DFT results

r2SCAN+rVV10 predicts that C12H28Cd3N30O2 (C2) has an electron mass 2° off the c-axis of 1.1 m_0, a conduction-band effective mass 2° off the bc-plane normal of 7.4 m_0 and a m_e* along b of 15 m_0.
r2SCAN predicts that In2O6SnZn (R3) has a heat capacity per unit mass at 300 K of 0.391 kJ/(kg K).
r2SCAN predicts that Ag8Bi3Ca (P3m1) has an elastic stiffness C11 of 103 GPa, an elastic stiffness C12 of 55.0 GPa, an elastic stiffness C13 of 58.1 GPa, an elastic stiffness C33 of 105 GPa, an elastic stiffness C44 of 11.0 GPa and an elastic stiffness C14 of -0.5 GPa.
r2SCAN predicts that Mn4Ni5Si3 (Amm2) has a density of electronic states at ε_F of 0.48 per eV per atom.
PBEsol gives Ga substituting for Zr (4-fold site) in Zr3GeO8 (I-42m) (1 in 12) a length of lattice vector a of 4.985 angstrom, a lattice parameter c of 10.43 angstrom, an average distance from the dopant site to its 4 nearest neighbors of 1.907 angstrom and a change in average atomic volume of -0.575 %.
r2SCAN gives ordered Ta0.8Nb0.2W (P4/mmm) an imaginary part of the interband dielectric function at 3 eV of 18 and an imaginary part of the interband dielectric function at 5 eV of 23.
r2SCAN with HSE06 band edges predicts that the point defect Mg_Y in La3O6Y (R-3) (site 3a at 0 0 0, in the growth that favours it most) has an E_f(q = +1, E_F = E_VBM) of 1.23 eV, an E_f(q = 0, E_F = E_VBM) of 1.97 eV and an E_f(q = -1, E_F = E_VBM) of 3.03 eV.
r2SCAN predicts that O7Si2TiY (C2) has a length of lattice vector a of 6.643 angstrom, a unit-cell parameter b of 8.586 angstrom, a lattice parameter c of 4.643 angstrom and a conventional unit-cell parameter β of 100.5 degrees.
r2SCAN predicts that SrRh2Zn5 (Immm) has an imaginary part of the interband dielectric function at 3 eV of 7.2 and an imaginary part of the interband dielectric function at 5 eV of 4.2.
r2SCAN predicts that CNTi2 (P4/mmm) has an energy below which phonons contribute half of the electrical resistivity at 77 K of 23 meV.
HSE06 gives 4H-tin(IV) selenide a calculated minimum direct band gap of 1.38 eV, a calculated band gap including spin-orbit coupling of 1.03 eV and a calculated minimum direct band gap with spin-orbit coupling of 1.34 eV. Measurements on SnSe2 (CdI2 type (C6), P-3m1) find a smallest direct gap of 1.62 eV (direct transition, optical absorption). Measurements on SnSe2 (P-3m1) find a band gap of 1.2 eV (300 K, optical absorption).
r2SCAN+rVV10 gives BiIn4S8Sn (R3m) a density of states at the Fermi level with spin-orbit coupling of 0.17 per eV per atom.
r2SCAN+rVV10 predicts that KIrSb (P4/nmm) has a K_0 of 23 GPa.
optPBE-vdW gives Al2CdTe4 (P4/nbm) an E_f of -0.32 eV per atom.
r2SCAN+U shifted to the HSE06 gap gives Sr2FeAuO6 (C2/m) a calculated E_onset − E_g of 0.28 eV, a direct absorption edge (α = 10 μm⁻¹) of 2.56 eV, an α_dir(589 nm) of 0.00 per μm and a photovoltaic efficiency limit of a 0.5 μm film from direct optical transitions of 14.2 %.
r2SCAN+U predicts that Cl5NaNp (C2/c) has an E above hull of 39 meV atom⁻¹ and a density of 3.32 g/cm³.
r2SCAN predicts that Zr2Ru3Sb2 (R3m) has a calculated minimum direct band gap of 0.98 eV.
r2SCAN+U+rVV10 gives CrI6Tl4 (Cccm) a NN Cr–I separation of 2.75 angstrom and a NN Tl–I separation of 3.39 angstrom.
r2SCAN+U predicts that F5FeY (C2/c) has an elastic stiffness C11 of 210 GPa, an elastic stiffness C12 of 39.7 GPa, an elastic stiffness C13 of 69.1 GPa, an elastic stiffness C22 of 138 GPa, an elastic stiffness C23 of 73.0 GPa and an elastic stiffness C33 of 133 GPa.
r2SCAN gives NiPtRhRu (I-4m2) a magnetization M of 0.00 Bohr magnetons per atom.
r2SCAN+rVV10 gives Cl3HgLi (Cmc21) a mean net atomic charge of Li from Bader analysis of 0.91 e, a mean net atomic charge of Hg from Bader analysis of 0.93 e and a mean net atomic charge of Cl from Bader analysis of -0.61 e.
r2SCAN predicts that Mg6Pt5Au (Cmmm) has a G of 59.7 GPa, a Young's modulus (Y) of 155 GPa, a Poisson ratio (ν) of 0.30, a density of 11.6 g/cm³, a bulk modulus −V(∂P/∂V) of 130 GPa and a universal elastic anisotropy index of 0.79.
r2SCAN+rVV10 gives La2Li3PuSe6 (C2/m) a saturation magnetisation μ_0M_s of 0.19 T.
r2SCAN gives CoLaNiP2 (I-4m2) a bandwidth of hyperbolic dispersion of 0.00 eV and an average interband ε₂ between 800 and 2500 nm of 29.
r2SCAN predicts that NPtV3 (Pm-3m) (remark: metallic, and in good metals electrons carry most of the heat) has a Wiedemann–Franz electronic thermal conductivity at 300 K of 18 W/m·K, a bulk modulus divided by modulus of rigidity of 1.56, a longitudinal wave speed c_L of 6.53 km s⁻¹, a transverse acoustic velocity of 3.84 km s⁻¹, an average acoustic velocity of 4.26 km s⁻¹, a Debye temperature of 550 K and a minimum lattice contribution to the thermal conductivity of 1.5 W/m·K.
r2SCAN gives NbTa5W3 (Imm2) an avg. distance from Ta to its 8 NNs of 2.839 angstrom.
HSE06+BSE gives H6N4NiO4 (C2/m) (at 4 GPa) an energy of the lowest optically active exciton of 1.777 eV.
r2SCAN with HSE06 band edges predicts that the point defect Li_Zn in B6O13Zn4 (I-43m) (remark: further charges may be stable) has a zero-phonon line (ZPL) for electron capture at q = 0 of 3.87 eV, a lattice reorganization energy λ (e⁻ capture, initial q = 0) of 1.30 eV, an average phonon energy for electron capture in charge state 0 of 110 meV, a HR factor S, lower limit (e⁻ capture, charge state 0) of 11.8, a classical nonradiative multiphonon (NMP) barrier for electron capture in charge state 0 of 1.27 eV and a vertical emission energy for radiative electron capture by the 0 state of 2.57 eV.
PET-OMat-S (machine-learned potential) predicts that CsPbCl3 (Cmcm) has a highest phonon frequency at q = 0 for the cell used in the calculation of 212.5 cm^-1.
r2SCAN predicts that Al2Hf5N3 (R-3m) has a K_0 of 181 GPa.
r2SCAN gives AlAu4Sc2Zn (R-3m) a NN Au–Al separation of 2.78 angstrom, a NN Sc–Au separation of 2.80 angstrom and a NN Au–Zn separation of 2.85 angstrom.
r2SCAN predicts that GaTb (Cmcm) (remark: 4f moments left out) has a d ln μ/d ln V of the magnetic moment μ of -0.70 and a bulk modulus −V(∂P/∂V) of 71.6 GPa.